First-principles data

Calculations on ScB$_9$N (R$\bar{3}$m) with r2SCAN (remark: metallic, and in good metals electrons carry most of the heat) yield a bulk over shear modulus of 1.37, a longitudinal sound speed of 12.4 km/s, a transverse sound speed of 7.54 km/s, a mean sound speed of 8.33 km/s, a Debye temperature of 1246 K and a minimum lattice thermal conductivity of 3.9 W/(m K). Calculations on Sr2CoGe2 (C2/m) with r2SCAN yield an energy of formation of -0.4 eV/atom. With r2SCAN+rVV10 with HSE06 band edges, we obtain for interstitial Be in MgBe2Te3 (Cc) (remark: further charges may be stable) a transition level above valence band (+2/0) of 1.73 eV, a transition level below conduction band (+2/0) of 1.03 eV, a transition level above valence band (0/-2) of 2.17 eV and a transition level below conduction band (0/-2) of 0.59 eV. Calculations on Sr$_3$Ge$_2$As$_4$ (P2$_1$/c) with r2SCAN+rVV10 yield a mean electron mass of 0.71 m_e. With PET-OMat-S (machine-learned potential), we obtain for Ti$_3$VO$_8$ (C222) (biaxial ε$_∥$ = -0.75%, (100) plane) a volume of 12 Å³/atom. With rVV10, we obtain for C$_6$Cl$_2$N$_2$S$_4$ (P2$_1$/c) (at 6 gigapascals) a lowest optical phonon at the zone centre (negative if imaginary) of 42.96 cm⁻¹. In the lab, unstrained MgMoO4 (C2/m) shows a refractive index of 1.83 (powder, at 589 nm, middle principal value, grain immersion in white light). Calculations on beta-MgMoO$_4$ (+4.5% [100] uniaxial strain) with HSE06+BSE yield a binding energy of the lowest direct exciton of 2.326 eV and a refractive index at 589 nm with excitons of 1.917. With HSE06, we obtain for the lead vacancy in Pb$_4$O(BO$_3$)(PO$_4$) (P2$_1$/c) (atomic position 4e: 0.27, 0.51, 0.77) a transition level above valence band (-2/-3) of 3.77 eV and a transition level below conduction band (-2/-3) of 0.14 eV. Calculations on antimony at the sulfur position in a sheet of SnS$_2$ (1 of 24 replaced) with PBEsol (remark: doubtful) yield a work function of 5.9 eV. Calculations on BaIr2O6 (P-31m) with r2SCAN yield a bulk modulus of 96 GPa. Calculations on I4/mmm WSi2(001) on Imm2 SrSi6N8(100) with r2SCAN+rVV10 with HSE06 band edges (remark: this method failed a lab check: a barrier's change between two metals on one substrate) yield an electron barrier of 1.53 eV and a hole barrier of 2.92 eV. With r2SCAN, we obtain for GaB$_2$NSb$_2$ (P3m1) an elastic constant C33 of 254.9 GPa, an elastic constant C44 of 61.22 GPa, a Poisson's ratio (Hill average) of 0.214, a longitudinal speed of sound in a polycrystal of 5.826 km/s, a transverse speed of sound in a polycrystal of 3.514 km/s and an elastic Debye temperature of 456.9 K. Calculations on lithium hopping between interstitial positions in Li$_2$SnSe$_3$ (Cc) (ion charge: 1, path: the easiest) with HSE06 on a learned potential's paths yield a migration barrier of 0.31 eV. With r2SCAN + SOC, we obtain for p-type conduction in Ca$_2$OTe (P4/nmm) a highest power factor over relaxation time (300 K) of 9.6 ×10¹⁰ W/(m K² s), a highest power factor over relaxation time (600 K) of 20 ×10¹⁰ W/(m K² s) and a highest power factor over relaxation time (900 K) of 31 ×10¹⁰ W/(m K² s). Calculations on CdZnGe$_2$N$_4$ (I$\bar{4}$) with r2SCAN yield an energy of formation of -0.1 eV/atom. Calculations on PuMgRuRh (F$\bar{4}$3m) with r2SCAN yield a states at Fermi level with spin-orbit coupling of 1.24 per eV per atom. Calculations on KHo(CO$_3$)$_2$ (C2/c) with r2SCAN shifted to the HSE06 gap yield a refractive index at long wavelengths of 1.64, an electronic permittivity of 2.68, a refractive index at 589 nm of 1.65, a birefringence at long wavelengths of 0.123, a birefringence at 589 nm of 0.128 and a Abbe number of 63. Calculations on Cs$_3$SnSb$_3$ (Cm) with r2SCAN+rVV10 yield an electrons per atom (filled shells, Sb 5s) of 1.7, a band centre from the Fermi level (filled shells, Sb 5s) of -9.29 eV, an electrons per atom (filled shells, Sb 5p) of 3.8 and a band centre from the Fermi level (filled shells, Sb 5p) of -2.44 eV. With r2SCAN, we obtain for Cu$_2$In$_2$S$_3$Te (C2) (shear strain of +2.4% between the [100] and [010] directions) a lowest optical phonon at the zone centre (negative if imaginary) of 65.08 cm⁻¹. With r2SCAN, we obtain for Sr$_2$LaCu$_2$GaO$_7$ (Ima2) a Neel temperature of 209 K, a mean field temperature of 367 K, a Curie Weiss temperature of -312 K, a magnon bandwidth of 432 meV and a fastest magnon speed of 140 km/s. With r2SCAN+rVV10 with HSE06 band edges, we obtain for a LaTaO$_4$ (100) (P2$_1$/c)/KH (110) (Fm$\bar{3}$m) stack a valence offset (film less substrate) of -2.11 eV and a conduction offset (film less substrate) of -1.61 eV. Calculations on SnGeCO$_6$ (P312) with revPBE0 yield a lowest optical phonon at the zone centre (negative if imaginary) of -525.8 cm⁻¹. With r2SCAN+rVV10, we obtain for a-Bi$_{14}$Ta$_{4.2}$Te$_{16.8}$O$_{65}$ (remark: a learned potential made the glass) a harmonic heat capacity (100 K) of 0.153 J/(g K), a harmonic heat capacity (150 K) of 0.205 J/(g K), a harmonic heat capacity (200 K) of 0.243 J/(g K), a harmonic heat capacity (250 K) of 0.271 J/(g K), a harmonic heat capacity (300 K) of 0.291 J/(g K) and a harmonic heat capacity (400 K) of 0.317 J/(g K). With r2SCAN+rVV10, we obtain for C$_{20}$H$_{22}$CdN$_8$O$_6$ (P$\bar{1}$) a bulk over shear modulus of 2.37, a longitudinal sound speed of 3.55 km/s, a transverse sound speed of 1.84 km/s, a mean sound speed of 2.06 km/s, a Debye temperature of 290 K and a minimum lattice thermal conductivity of 0.90 W/(m K).